Computed values

Within r2SCAN, double perovskite Ca$_{2}$ScOsO$_{6}$ is found to have an electron effective mass of 0.99 m0. Cu2CdSiTeSe3 [Cm] was studied in r2SCAN with spin–orbit coupling, where its split-off energy Δ$_{so}$ equals 0.20 eV, its spin-splitting energy ΔE (VB) equals 0.00 meV, its valence-band linear Rashba/Dresselhaus spin-splitting coefficient equals 0.24 eV Å, its spin splitting Δ$_{CB}$ equals 0.00 meV and its CB spin-splitting coefficient α equals 0.32 eV Å. Ba$_{2}$Pd$_{3}$In$_{4}$Sn [P-4m2] was studied in r2SCAN, where its interband contribution to ε$_{2}$ at 3 eV equals 8.2 and its interband contribution to ε$_{2}$ at 5 eV equals 4.8. Within r2SCAN, Ba$_{3}$Sb$_{2}$P$_{4}$ [P-1] is found to have a formation energy per atom of -0.88 eV per atom. Within HSE06, YBiCr$_{2}$O$_{8}$ [F222] is found to have a largest absolute integrated magnetization in any Cr atomic sphere of 0.80 μ_B. Within r2SCAN+SOC, a La substitutional on Y in CaC2-type YC$_{2}$ (1 in 8) is found to have a substitution energy of 0.43 eV. Within r2SCAN (on a learned potential's structures, which DFT didn't relax again where its forces were small, with any size correction from that potential's own relaxations), Rb2Ga4O7 [P-31m] (remark: here with no correction for the supercell's size) is found to have an interstitial Cu migration barrier along the lowest-energy path of 0.585 eV. Within HSE06, the Si-La pair (Si$_{Hf}$–La$_{Hf}$) in m-HfO$_{2}$ is found to have a net spin moment at charge 0 of 1 μ_B and a net spin moment at charge -1 of 0 μ_B. Within r2SCAN, the (0001) surface of Na3BaCa3 [P-6m2] is found to have an electron work function of 2.61 eV. BaRe$_{4}$B$_{4}$ [P4$_{2}$/n] was studied in r2SCAN, where its crystal density equals 12.64 g/cm3, its energy relative to competing phases equals 192 meV per atom, its cohesion energy equals 6.46 eV per atom and its DOS at the Fermi level equals 0.49 per eV per atom. Within BLYP, cubic Ba2BiTaO6 [Fm-3m] is found to have a theoretical E$_{gap}$ of 2.79 eV. As measured, Ba2BiTaO6 (R-3) has a band gap of 3.2 eV (film, 40 nm, optical absorption). The (111) surface of Li2Ca [Fd-3m] (ending in half a plane of Li over Ca) was studied in r2SCAN, where its outward relaxation of surface Li atoms relative to the slab center equals -0.10 Å. Within r2SCAN+rVV10, PbIn$_{2}$I$_{2}$Cl$_{2}$ [C2/m] is found to have an electron effective mass of 0.62 m0. Within r2SCAN, Ti3P-type Ta$_{3}$Si is found to have a shear modulus G of 96 GPa and a Young's modulus of 252 GPa. KLiPO$_{3}$F·H$_{2}$O [P2$_{1}$/c] was studied in r2SCAN shifted to the HSE06 gap, where its refractive index along the b axis at 589 nm equals 1.48, its 589 nm refractive index along an indicatrix axis inclined at 6° to a equals 1.48 and its n(589 nm) nearly ⊥ ab equals 1.50. Within r2SCAN, Mg$_{2}$TaAlB$_{8}$ [P6/mmm] is found to have a zz component of the Mg electric-field-gradient tensor in its principal axis system of 0.13 ×10²¹ V/m², an EFG asymmetry parameter η at the Mg site of 0.00, a Mg quadrupolar coupling magnitude of 0.614 MHz, a highest zero-field quadrupole resonance frequency of the Mg nuclei of 0.184 MHz, a zz component of the Ta electric-field-gradient tensor in its principal axis system of 9.69 ×10²¹ V/m² and an EFG asymmetry parameter η at the Ta site of 0.00. GaSiPS [P3m1] was studied in r2SCAN+rVV10, where its hole effective mass m$_{h}$* in the (001) plane equals 2.3 m0 and its m$_{h}$* (∥ c) equals 0.18 m0. Within AM05, CoPd$_{3}$ [P6$_{3}$/mmc] is found to have a magnetization M of 0.79 μB/atom. As measured, CoPd3 (phase not stated) has a saturation moment per atom of 0.85 μB (extrapolated to 0 K and infinite field, magnetic induction). Within r2SCAN, the (11-21) facet of Hf$_{3}$Ru$_{3}$SiAs$_{2}$ [P-62m] is found to have a surface energy per unit area of 1.56 J m⁻². Within r2SCAN, the (01-11) surface of Li3DySb2 [P-3m1] (ending in Li over Li and Sb) is found to have an electron work function of 2.28 eV. nitratine (NaNO$_{3}$) was studied in r2SCAN, where its cell volume per atom equals 12.2 Å³/atom. Measurements on it find a volume of 12.48 Å³/atom (293 K, diffraction). Within MACE-MPA-0 (machine-learned potential), D022 VPt$_{3}$ (-1.5% biaxial strain in the (100) plane) is found to have a strain energy per atom of 7.479 meV per atom and an average in-plane stress (tensile positive) of -5.528 GPa. Within r2SCAN+U, Sr$_{4}$Fe$_{3}$O$_{10}$ [P-1] is found to have a formation energy relative to the convex hull of 92 meV per atom and a crystal density of 4.75 g/cm3. Ca$_{3}$Mg$_{7}$Au$_{4}$ [C2/m] was studied in r2SCAN, where its real relative permittivity (n² − k²) at 633 nm equals -17 and its optical dielectric constant (imaginary part, 633 nm) equals 11.